Formula & Symmetry & Case & Functional & Volume [Å³/atom] & measured \\
\hline
SnCoCuS4 & Imma, No. 74 & - & r2SCAN+rVV10 & 18 & - \\
Ni3Mn2As & R-3m, No. 166 & - & DFT (r2SCAN) & 13 & - \\
Sn8PaCr8As7O48 & Cmm2, No. 35 & - & r2SCAN+U & 11 & - \\
ZnPd5As & P4/mmm, No. 123 & - & r2SCAN+D3(BJ)-ATM & 15 & - \\
NaCN & Pnma & - & DFT (r2SCAN) & 26 & - \\
α-MgCl2 & - & - & optPBE-vdW & 23 & volume 21.88 Å³/atom (diffraction) \\
Pd2Ni3Co & P2/m, No. 10 & - & DFT (r2SCAN) & 12 & - \\
KBrCl2 & R-3m, No. 166 & - & PET-MAD-S 1.6 (machine-learned potential) & 29 & - \\
RbKTl2Cu4Te4 & C2/m & - & HISS & 29 & - \\
Al2InScN4 & P-4m2, No. 115 & ε_biax = +2.4% in the (100) plane & DFT-PBEsol & 13 & - \\
Tb3NdS6 & P21/m, No. 11 & - & DFT (r2SCAN) & 24 & - \\
CsGeB3O7 & Pna21 & - & r2SCAN+D3 & 14 & volume 13.69 Å³/atom (293 K, diffraction) \\